DFT-r2SCAN predicts that Cu4CaP2 [#136] has an interband ε2 (3 eV) of 12 and an interband ε2 (5 eV) of 7.4.
As measured, LuPrSe3 (Cmcm) has an optical gap of 1.56 eV (at an unstated temperature, by diffuse reflectance). DFT-HSE06 gives LuPrSe3 [#63] (remark: 4f levels left out) a calculated band gap of 1.1 eV.
DFT-r2SCAN gives SnSi3 [Pmmn] a lowest optical phonon at the zone centre (negative if imaginary) of 75.07 cm⁻¹.
DFT-PBEsol predicts that AlY4Ga3 [P4/mmm] (remark: without LO-TO splitting) has a highest zone-center phonon frequency of 264 cm-1.